* Ga₂PBi in I4̄2d, no. 122: PET-OMAD-S (machine-learned potential) cell volume per atom 25.0 Å3/atom
* δ-AuSn: r²SCAN ΔE_f -0.13 eV/atom; vs measured: formation enthalpy = -0.158 eV per atom (at 273 K, by metal solution calorimetry)
* CrAsTe₃ in R3̄m, no. 166: r2SCAN+rVV10 ΔE_f -0.20 eV/atom
* LaZnSn in P6₃/mmc, no. 194: r2SCAN+rVV10 plasma frequency maximized over polarization directions 1.76 eV, plasma frequency anisotropy (ω_p,max − ω_p,min) 0.38 eV
* Ag₂Te (silver(I) telluride) in P2₁2₁2₁, no. 19, NSP calculation: r2SCAN+rVV10 theoretical density 8.36 g/cc, crystal binding energy relative to isolated atoms 3.02 eV/atom; vs measured: Ag2Te (P21/c): cohesive energy = 2.82 eV per atom (heats of formation); Ag2Te (orthorhombic): density = 8.4 g/cm³ (298 K)
* Pt₂Si (diplatinum silicide) in Pnma, no. 62: r²SCAN calculated bandgap energy 0.00 eV
* ordered SnS₁.₅Se₀.₅, freestanding sheet, uniaxial strain of +6% parallel to the shortest primitive vector: MACE-MPA-0 (machine-learned potential) E_strained − E_unstrained 22.83 meV atom⁻¹, σ_2D (uniaxial, tensile positive) 2.829 N/m
* B₂NAs in P4̄m2, no. 115, +1% biaxial strain parallel to (001): PET-OMat-S (machine-learned potential) E_strained − E_unstrained 2.756 meV atom⁻¹, mean in-plane stress σ_∥ (positive = tensile) 4.535 GPa
* Co3MnO6 in R3: GGA-PBE theoretical density 6.10 g/cc, energy relative to the most stable decomposition products 45 meV atom⁻¹, crystal binding energy relative to isolated atoms 4.94 eV/atom, density of states at the Fermi level 0.44 per eV per atom
* PmAg₅Zn in P4₂/mmc, no. 131: GGA-PBEsol (remark: 4f moments left out) magnetic moment 0.00 μB per atom
* Rb₂CuGaF₆ in Fm3̄m, no. 225: HSE calculated E_g^dir 3.01 eV, theoretical density 4.65 g/cc, energy relative to the most stable decomposition products 55 meV atom⁻¹
* Ta₅Pd₂H₅ in I4mm, no. 107: r²SCAN calculated bandgap energy 0.00 eV
* tetragonal cobalt(II) selenide in P4/nmm, no. 129, double counting: fixed, kelvin: 600: PBEsol+DMFT at 600 K with a fixed double counting, paramagnetic DMFT gap in the paramagnetic phase 0.0 eV, DMFT mass enhancement 1.7, electronic specific heat coefficient γ per formula unit from dynamical mean-field theory 13.5 mJ/(mol K²), largest PM-state long-lived site magnetic moment along one axis calculated with DMFT 0.5 μ_B, maximum DMFT instantaneous local moment √⟨m_z²⟩ 1.60 μ_B
* zinc-blende boron phosphide: r²SCAN relative energy vs. the wurtzite polymorph -13.84 meV atom⁻¹
* TiRuCN in P3m1, no. 156: r²SCAN cell volume per atom 12.1 Å3/atom
* K₂LiBi in P6₃/mmc, no. 194: HSE06+D3 calculated E_g^dir 0.78 eV, theoretical density 3.75 g/cc, energy relative to the most stable decomposition products 56 meV atom⁻¹
* NaAlF₄ (sodium tetrafluoroaluminate) in Pbcm, no. 57: a learned potential, harmonic, on a structure that the potential relaxed and DFT didn't lowest Γ-point optical phonon frequency from a machine-learned potential (negative if imaginary) -24 cm^-1, ω_max(Γ) (MLIP, no LO-TO splitting) 756 cm^-1, MLIP-predicted frequency of the softest cell-doubling mode (negative for an unstable mode) -34 cm^-1, imaginary soft-mode frequency from an ML potential (most negative value, 0 if none) -34 cm^-1, maximum phonon frequency (machine-learning potential) 851 cm^-1
* zinc-blende ZnS in F4̄3m, no. 216, +1.5% uniaxial deformation along [001]: GGA-PBEsol average electron effective mass 0.17 m0; vs measured: unstrained ZnS (cubic, F-43m): electron mass = 0.34 m_e
* L10 PtZn in P4/mmm: PET-OMAD-S (machine-learned potential) cell volume per atom 13.9 Å3/atom; vs measured: volume = 14.40 Å³/atom (diffraction)
* W₂CrMoN₄ in P3̄m1, no. 164, 1/1 SL: GGA-PBE (remark: doubtful) cell volume per atom 9.8 Å3/atom
* TbPdIn in P-62m: r²SCAN ΔE_f -0.92 eV/atom
* diamond cubic silicon in Fd3̄m, no. 227, at 4 GPa: PET-OMAD-S (machine-learned potential) bulk modulus B 104 GPa; vs measured: Si (Fd-3m) at ambient pressure: bulk modulus = 97.9 GPa (diamond anvil XRD)
* Li₂YIO₆ in R3̄, no. 148: a symmetry test for piezoelectricity max. harvester FoM e31,f²/ε 0.0 GPa, d_h 0.0 pC/N, maximum shear piezoelectric coefficient 0.0 pC/N, max. thickness-shear k² 0.0 %
* half-Heusler hafnium nickel tin, +3.6% biaxial strain parallel to (001): revPBE E_strained − E_unstrained 39.03 meV atom⁻¹, mean in-plane stress σ_∥ (positive = tensile) 8.138 GPa
* NiAgCu₂ in P4/mmm, no. 123: r²SCAN lowest optical phonon frequency at Γ (imaginary shown as negative) 124.8 cm^-1
* CsK2Sb in Fm-3m, at 3 GPa: GGA-PBEsol lattice parameter along the a axis 8.134 Å, theoretical density 4.108 g/cc, mean NN distance 3.522 Å, shortest K–X distance (X in the first shell) 3.522 Å, maximum first-shell bond length around potassium 3.522 Å, relative volume change -14.01 %; vs measured: CsK2Sb (DO3 type, cubic, Fm-3m) at ambient pressure: a = 8.61 Å
* LiTiIr₂ in Fm3̄m, no. 225: r²SCAN cell volume per atom 13.5 Å3/atom
* CoNiSi₄ in P4/mmm, no. 123: r²SCAN ΔE_f -0.42 eV/atom
* Li₃Cr₃Te₄I₄ in R3m, no. 160: r2SCAN with spin-orbit coupling in second variation r2SCAN m_orb at the site with the largest local moment 0.030 μ_B
* PbSO₄ (lead(II) sulfate) in I4₁/a, no. 88: GGA-PBEsol ΔE_f -1.49 eV/atom; vs measured: PbSO4 (anglesite, Pnma): formation enthalpy = -919.94 kJ/mol (298 K)
* Al₄N₃As in R3m, no. 160: SCAN calculated bandgap energy 0.00 eV
* LaMgCu in P6̄2m, no. 189: isotropic Eliashberg theory in PBEsol isotropic Eliashberg T_c 3.0 K